Calculations on La8Rh13C6 in P1 with PET-OMat, harmonic, at constant volume, on a structure that the potential relaxed and DFT didn't yield a harmonic heat capacity at 298 K by a learned potential of 602 J/(mol K). Calculations on Ba2Ni4Ga3Ge in P-4m2 with DFT (r2SCAN) yield an energy above hull of 156 meV/atom, a cohesive energy of 3.82 eV/atom, a states at Fermi level of 0.65 per eV per atom, an unenhanced Sommerfeld coefficient of 15.3 mJ/(mol K²) and a density of 6.58 g/cm³. Calculations on CePd2Al2 in P4/nmm with DFT (r2SCAN) yield a cohesive energy of 4.73 eV/atom, a states at Fermi level of 0.73 per eV per atom, an unenhanced Sommerfeld coefficient of 8.60 mJ/(mol K²) and a density of 7.01 g/cm³. Calculations on CoPd2Ag in R3m with DFT (r2SCAN) yield an energy above hull of 83 meV/atom, a cohesive energy of 3.91 eV/atom, a states at Fermi level of 0.78 per eV per atom, an unenhanced Sommerfeld coefficient of 7.32 mJ/(mol K²) and a density of 10.74 g/cm³. Calculations on PtSn with DFT (r2SCAN) yield a volume change on forming from the elements of -5.33 %, a heat of formation of -129.20 kJ/mol and an energy above competing phases of -24.80 kJ/mol. Calculations on ordered CsNi2Se1.5S0.5 in Amm2 with PBEsol+DMFT yield an electronic heat capacity coefficient γ of 23.955 mJ/(mol K²). Calculations on Sc5In2Ga2 in Cmce with DFT (r2SCAN) yield an energy above hull of 57 meV/atom, a cohesive energy of 3.95 eV/atom, a states at Fermi level of 0.78 per eV per atom, an unenhanced Sommerfeld coefficient of 16.65 mJ/(mol K²) and a density of 4.96 g/cm³. Calculations on SrCaZnSb2 in Cmc21 with r²SCAN+rVV10 yield an isochoric heat capacity (50 K) of 54.5 J/(mol K), an isochoric heat capacity (100 K) of 95.5 J/(mol K), an isochoric heat capacity (200 K) of 116.0 J/(mol K), an isochoric heat capacity (298 K) of 120.5 J/(mol K), an isochoric heat capacity (600 K) of 123.5 J/(mol K) and an isochoric heat capacity (1000 K) of 124.5 J/(mol K). Calculations on Sc4SeS4 in C2/m with DFT (r2SCAN) yield an energy above hull of 43 meV/atom, a cohesive energy of 5.51 eV/atom, a states at Fermi level of 0.44 per eV per atom, an unenhanced Sommerfeld coefficient of 9.27 mJ/(mol K²) and a density of 3.51 g/cm³. Calculations on Ca3BN3 in P4/mmm (temperature: 300) with PET-MAD, anharmonic (SCPH), at 300 K, on a structure that the potential relaxed and DFT didn't yield a volume at 300 K by SCPH in a learned potential of 14.80 Å³ per atom and a vibrational entropy at 300 K by SCPH in a learned potential of 134.4 J/(mol K). Measurements on it find a volume of 14.78 Å³/atom (diffraction). With PBEsol+DMFT, we obtain for dicobalt boride (Co2B) in I4/mcm (at 7.5 GPa) an electronic heat capacity coefficient γ of 31.38 mJ/(mol K²). Measurements on Co2B (I4/mcm) at ambient pressure find a Sommerfeld coefficient of 13.401 mJ/(mol K²). With r²SCAN+U, quasi-harmonic to first order, at constant pressure, with the electrons' part, if any, we obtain for VO in Pmmn a heat capacity at constant pressure at 300 K by r2SCAN+U of 39.8 J/(mol K). Experimentally, VO (NaCl type, Fm-3m) has a heat capacity of 45.501 J/(mol K) (298.15 K). With DFT (r2SCAN), we obtain for Mg2PtCu in I-4m2 an energy above hull of 82 meV/atom, a cohesive energy of 3.73 eV/atom, a states at Fermi level of 0.33 per eV per atom, an unenhanced Sommerfeld coefficient of 3.16 mJ/(mol K²), a density of 8.34 g/cm³ and a formation energy with spin-orbit coupling of -0.457 eV/atom. Calculations on ZrSn2O6 in Cmmm with r²SCAN, quasi-harmonic to first order, at constant pressure, with the electrons' part, if any yield a heat capacity at constant pressure at 300 K by r2SCAN of 170.1 J/(mol K). With PBEsol+DMFT, we obtain for PdCo8 in I4/mmm an electronic heat capacity coefficient γ of 163.80 mJ/(mol K²). Calculations on Ba5Ge3 in P4/ncc with DFT (r2SCAN) yield an energy above hull of 14 meV/atom, a cohesive energy of 3.37 eV/atom, a states at Fermi level of 0.17 per eV per atom, an unenhanced Sommerfeld coefficient of 3.28 mJ/(mol K²) and a density of 4.91 g/cm³. With PBEsol+DMFT, we obtain for Hf2NbCN in R3m an electronic heat capacity coefficient γ of 3.120 mJ/(mol K²). Calculations on La2ZrPt3Ge4 in P-4m2 with DFT (r2SCAN) yield an energy above hull of 71 meV/atom, a cohesive energy of 5.64 eV/atom, a states at Fermi level of 0.40 per eV per atom, an unenhanced Sommerfeld coefficient of 9.4 mJ/(mol K²), a density of 10.14 g/cm³ and a formation energy with spin-orbit coupling of -1.022 eV/atom. Calculations on CaMn2As2 in P-3m1 with DFT (r2SCAN) yield an isochoric heat capacity (50 K) of 33.0 J/(mol K), an isochoric heat capacity (100 K) of 80.0 J/(mol K), an isochoric heat capacity (200 K) of 110.5 J/(mol K), an isochoric heat capacity (298 K) of 118.0 J/(mol K), an isochoric heat capacity (600 K) of 123.0 J/(mol K) and an isochoric heat capacity (1000 K) of 124.0 J/(mol K). Calculations on BaMnP in P4/nmm with PBEsol+DMFT yield an electronic heat capacity coefficient γ of 31.53 mJ/(mol K²). Calculations on Mg4AlSn in P4/mmm with DFT (r2SCAN) yield an energy above hull of 89 meV/atom, a cohesive energy of 2.33 eV/atom, a states at Fermi level of 0.33 per eV per atom, an unenhanced Sommerfeld coefficient of 4.68 mJ/(mol K²), a density of 2.68 g/cm³ and a formation energy with spin-orbit coupling of -0.049 eV/atom. With PET-MAD, harmonic, at constant volume, on a structure that the potential relaxed and DFT didn't, we obtain for GaNbSbO5 in P-1 a harmonic heat capacity at 298 K by a learned potential of 154.4 J/(mol K). Calculations on La4CoBiSb in Amm2 ([100] axis strained uniaxially by +1.5%) with PBEsol+DMFT yield an electronic heat capacity coefficient γ of 14.028 mJ/(mol K²). Calculations on LaCoAgSi2 in F222 with PBEsol+DMFT yield an electronic heat capacity coefficient γ of 22.400 mJ/(mol K²). Calculations on Sr2Ag3ZnAl4 in P-4m2 with DFT (r2SCAN) yield an energy above hull of 50 meV/atom, a cohesive energy of 3.06 eV/atom, a states at Fermi level of 0.43 per eV per atom, an unenhanced Sommerfeld coefficient of 10.1 mJ/(mol K²) and a density of 5.14 g/cm³. With DFT (r2SCAN), we obtain for PuNi3-type NdIr3 (remark: 4f levels left out) an energy above hull of 0.0 meV/atom, a states at Fermi level of 0.84 per eV per atom, an unenhanced Sommerfeld coefficient of 7.88 mJ/(mol K²), a density of 16.47 g/cm³ and a formation energy with spin-orbit coupling of -0.603 eV/atom. With DFT (r2SCAN), we obtain for Zr2Ti3S2 in C2/m an energy above hull of 67 meV/atom, a cohesive energy of 5.51 eV/atom, a states at Fermi level of 0.55 per eV per atom, an unenhanced Sommerfeld coefficient of 9.10 mJ/(mol K²) and a density of 5.64 g/cm³. Calculations on half-Heusler MgNiSb with DFT (r2SCAN) yield a vibrational entropy (50 K) of 7.2 J/(mol K), a vibrational entropy (100 K) of 28.8 J/(mol K), a vibrational entropy (200 K) of 67.8 J/(mol K), a vibrational entropy (298 K) of 94.8 J/(mol K), a vibrational entropy (600 K) of 145.2 J/(mol K) and a vibrational entropy (1000 K) of 183.0 J/(mol K). With DFT (r2SCAN), we obtain for NbPd6Au5 in Cmmm an energy above hull of 0.0 meV/atom, a cohesive energy of 4.25 eV/atom, a states at Fermi level of 0.31 per eV per atom, an unenhanced Sommerfeld coefficient of 8.9 mJ/(mol K²), a density of 14.76 g/cm³ and a formation energy with spin-orbit coupling of -0.249 eV/atom. Calculations on Ti6Al7 in R-3m with DFT (r2SCAN) yield an energy above hull of 42 meV/atom, a cohesive energy of 4.50 eV/atom, a states at Fermi level of 0.52 per eV per atom, an unenhanced Sommerfeld coefficient of 15.9 mJ/(mol K²) and a density of 3.79 g/cm³. Calculations on TiNb2C in P63/mmc with PBEsol+DMFT yield an electronic heat capacity coefficient γ of 14.668 mJ/(mol K²). With DFT (r2SCAN), we obtain for Li3PuSb2 in P-3m1 an energy above hull of 0.0 meV/atom, a cohesive energy of 3.05 eV/atom, a states at Fermi level of 0.08 per eV per atom, an unenhanced Sommerfeld coefficient of 1.08 mJ/(mol K²), a density of 6.33 g/cm³ and a formation energy with spin-orbit coupling of -0.856 eV/atom.